With HSE06, we obtain for NbMg2N3 in C2/c a calculated band gap Eg of 1.25 eV.
With PET-OMat-S (machine-learned potential), we obtain for cubic Na3SbSe4 in I-43m (+0.5% biaxial strain in the (001) plane) an atomic volume of 27.2 Å^3/atom. As measured, unstrained Na3SbSe4 (I-43m) has a volume of 26.38 Å³/atom (diffraction).
With r2SCAN, we obtain for CuLiRb2S2 in P-4m2 a formation enthalpy of -1.05 eV/atom.
Calculations on AlNb4C3 MAX phase (-1.5% [1-100] uniaxial strain) with PBEsol yield a mean density of states in a window of roughly ±0.4 eV centred on EF of 0.286 states/eV per atom, an E_strain of 3.489 meV/atom and a uniaxial stress (tension positive) of -5.793 GPa.
Calculations on Ni9TiSc2 in R-3m with PBE yield a formation enthalpy of -0.35 eV/atom.
Calculations on Zn4Ni5La3 in Cm with r2SCAN yield a calculated band gap Eg of 0.00 eV.
Calculations on ULu2Ba2RaO9 in P63/mmc with r2SCAN yield an E_compound − E_competing phases of 41 meV/atom.
With PBEsol+D3(BJ), we obtain for AuIn2 in Fm-3m (-1% uniaxial strain along [110]) a mean density of states in a window of roughly ±0.2 eV centred on EF of 0.347 states/eV per atom and a ⟨vF⟩ of 11.39 10⁵ m/s.
Calculations on AuRb3CsSb in Cmcm with r2SCAN yield a calculated density of 4.60 g cm⁻³, an E_compound − E_competing phases of 41 meV/atom and a cohesive energy (E_coh) of 1.90 eV/atom.
Calculations on Al2MnBeO6 in Pmn21 with r2SCAN+U yield an E_compound − E_competing phases of 28 meV/atom.
With PBEsol with the coupling to phonons, we obtain for Mo2TiB4 in Immm a Sommerfeld constant γ of 8.24 mJ/(mol K²).
Calculations on Sn2Cs3Br9 in P3m1 with r2SCAN+rVV10 with independent particles and HSE06's gap yield an ε∞ (IPA) of 5.19, a spread in the absorption edge across light polarizations of 0.02 eV, a theoretical maximum solar cell efficiency for a film 50 nm thick of 18.2 % and a linear absorption coefficient at a wavelength of 589 nm of 11.70 per μm.